- Pt-Au compound PtAu₂ (space group C2/m): DFT-HSE06 calculated band gap 0.00 eV
- V-Cr compound VCr₃ (space group Immm): WC calculated band gap 0.00 eV
- Sc3Mg (space group P63/mmc): DFT-r2SCAN calculated band gap 0.00 eV
- hauerite (MnS2) (space group Pa-3): DFT-HSE06 calculated band gap 2.21 eV [experimental value: band gap = 2.0 eV (approximate value quoted from Zhou et al.)]
- Tl3Ga9O2S13 (space group P-6): DFT-HSE06 calculated band gap 3.00 eV
- Rb2NaAgTiSe4 (space group C222), at 4 GPa: DFT-PBEsol calculated band gap 1.13 eV
- YSc2AlN4 (space group R-3m), +0.8% biaxial strain in the (10-10) plane: M06-SX calculated band gap 1.45 eV
- Na₂In₂TeS₆ (space group C2/m): DFT-HSE06 calculated band gap 2.16 eV